First-principles data

When Ti4Pd4Zn [I4/mmm, tetragonal] is calculated with r2SCAN, the formation energy relative to the convex hull is 90 meV atom⁻¹, the cohesive energy (E_coh) is 4.54 eV per atom, the density of states at the Fermi level is 0.79 per eV per atom, the γ_bare is 16.83 mJ/(mol K²) and the theoretical density is 8.25 g cm⁻³. We ran r2SCAN on Pt12InSb3 [Fmm2, orthorhombic] and found that its formation energy relative to the convex hull is 61 meV atom⁻¹, its cohesive energy (E_coh) is 5.14 eV per atom, its density of states at the Fermi level is 0.36 per eV per atom, its γ_bare is 13.6 mJ/(mol K²), its theoretical density is 17.4 g cm⁻³ and its spin-orbit-corrected formation energy per atom is -0.214 eV per atom. When Rb2CoFeSe4 [Fddd, orthorhombic] is calculated with r2SCAN+rVV10, the formation energy relative to the convex hull is 19 meV atom⁻¹, the cohesive energy (E_coh) is 3.62 eV per atom, the density of states at the Fermi level is 0.48 per eV per atom, the γ_bare is 8.96 mJ/(mol K²) and the theoretical density is 4.41 g cm⁻³. We ran r2SCAN+U on Ca3LaMn2Ir2O12 [P1, triclinic] and found that its formation energy relative to the convex hull is 45 meV atom⁻¹, its density of states at the Fermi level is 0.26 per eV per atom, its γ_bare is 12.4 mJ/(mol K²), its theoretical density is 6.74 g cm⁻³ and its spin-orbit-corrected formation energy per atom is -2.364 eV per atom. Experimentally, CsClO4 (Pnma) has a standard entropy of 175.1 J/(mol K) (298.15 K, evaluated compilation). We ran a learned potential, harmonic, on a structure that the potential relaxed and DFT didn't on CsClO4 [P2/c, monoclinic] and found that its first phononic band gap edge ratio from a machine-learned interatomic potential (upper/lower, 1 when there is no gap) is 3.17, its MLIP zero-point energy E_ZPE is 81.2 meV atom⁻¹ and its vibrational entropy at 298 K from a machine-learning potential is 174.0 J/(mol K). As measured, CaZrO3 (Pnma) has a standard entropy of 100 J/(mol K) (orthorhombic). When orthorhombic CaZrO3 is calculated with r2SCAN, the vibrational entropy S_vib at T = 50 K is 4.5 J/(mol K), the vibrational entropy S_vib at T = 100 K is 22.5 J/(mol K), the vibrational entropy S_vib at T = 200 K is 65.0 J/(mol K), the vibrational entropy S_vib at T = 298 K is 101.5 J/(mol K), the vibrational entropy S_vib at T = 600 K is 178.5 J/(mol K) and the vibrational entropy S_vib at T = 1000 K is 240.0 J/(mol K). Measurements on NiP2 (C2/c) find a standard entropy of 73.3 J/(mol K) (298 K). Measurements on NiP2 (cubic pyrite type, Pa-3) find a heat capacity of 66.96 J/(mol K) (ceramic, 303.64 K, calorimetry with 4He cooling). We ran PBEsol on monoclinic NiP2 [C2/c, monoclinic] and found that its lowest zone-centre optic mode frequency (negative when imaginary) is 98.08 cm^-1, its α_V/3 (300 K) is 2.783 ×10⁻⁶ K⁻¹, its macroscopic Grüneisen parameter at 300 K is 0.339, its C_p(300 K) is 62.10 J/(mol K) and its 298.15 K entropy is 64.56 J/(mol K). When HfTa3C2 [P-3m1, trigonal] is calculated with PBEsol+DMFT at 600 K with a fixed double counting, the percentage of magnetic-ion-derived states at the poorer edge of the DMFT gap E_g, reported as 0 if E_g is zero or set by a wide band is 0.00 % and the electronic heat capacity coefficient by DMFT is 5.76 mJ/(mol K²).